First-principles data

Q: What does r2SCAN+D3(BJ)-ATM+SOC give for the (100) LaRhAgGa2 surface (P4/nmm) (6.5 Å film)?
A: The DOS within ~0.2 eV of EF is 0.537 states/eV per atom.

Task: estimate the a hybrid's calculation of manganese's light (HSE06 ΔSCF on r2SCAN+U's structure, scaled to measurement) result for NaMgZnBeScSe5 (Pm) (ion: Mn2+).
Answer: Mn²⁺ photoluminescence (PL) energy 1.84 eV

Q: What does r2SCAN meta-GGA give for Ag5ScSe4 (C2/m)?
A: The elastic constant C44 is 17.1 GPa, the elastic constant C55 is 11.2 GPa, the elastic constant C66 is 5.3 GPa, the elastic constant C15 is -5.6 GPa, the elastic constant C25 is -2.6 GPa and the elastic constant C35 is -2.1 GPa.

Q: What does r2SCAN meta-GGA give for Fe2RhAu (I4/mmm)?
A: The magnetic polarization J is 1.49 T and the spin polarization at the Fermi level is -57 %.

Q: What does HSE06 hybrid DFT give for ZrTi6Sn4 (R-3m)?
A: The DOS within ~0.4 eV of EF is 0.671 states/eV per atom.

Task: estimate the r2SCAN meta-GGA result for K2AgF4 (P21/c).
Answer: ⟨q_Bader⟩(K) 0.89 e, ⟨q_Bader⟩(Ag) 1.21 e and ⟨q_Bader⟩(F) -0.75 e

Q: What does HSE12s+SOC give for IrCuAl2 (Cmme) (at 6 GPa)?
A: The mean atomic volume is 12.9 Å³/atom.

Q: What does r2SCAN meta-GGA give for BaMg3Zn (P63/mmc)?
A: The Drude plasma energy ħΩ_p is 3.68 eV, the RMS Fermi velocity is 4.75 ×10⁵ m/s, the ρλ is 18.9 ×10⁻¹⁶ Ω m², the minimum plasma frequency is 3.51 eV, the largest intraband plasma frequency is 4.00 eV and the resistivity–mean free path product along the best axis is 18.2 ×10⁻¹⁶ Ω m².